DFT results

Task: estimate the PBE+rVV10L result for hexagonal close-packed yttrium (+1.5% biaxial strain in the (11-20) plane).
Answer: volume 33.0 Å³ per atom
In experiments on unstrained Y (P63/mmc), the volume is 33.01 Å³/atom (diffraction).

Q: What does PBEsol give for tetragonal LaLuV2O8 [I-4m2] (remark: doubtful)?
A: The hole mass (harmonic mean over directions) is 1.575 m_e.

Task: estimate the PBE result for cubic V3CO3 [Pm-3m].
Answer: largest atomic moment 0.74 μB, magnetisation 0.11 T, size of the spin polarisation at Fermi level 10 % and lead of parallel spins over the best other order -5 meV per magnetic atom

Q: What does r2SCAN give for orthorhombic lithium aluminum selenide [Pna21]?
A: The lattice thermal conductivity in its best direction at 300 K by the Boltzmann equation in r2SCAN is 9.94 W/(m K), the free path beyond which half of the heat is carried at 300 K by the Boltzmann equation in r2SCAN is 160.7 nm, the mean lattice thermal conductivity with one isotope of each element at 300 K by the Boltzmann equation in r2SCAN is 9.60 W/(m K) and the share of the heat-carrying phonons' scattering that is by four-phonon collisions at 300 K by the Boltzmann equation in r2SCAN is 11 %.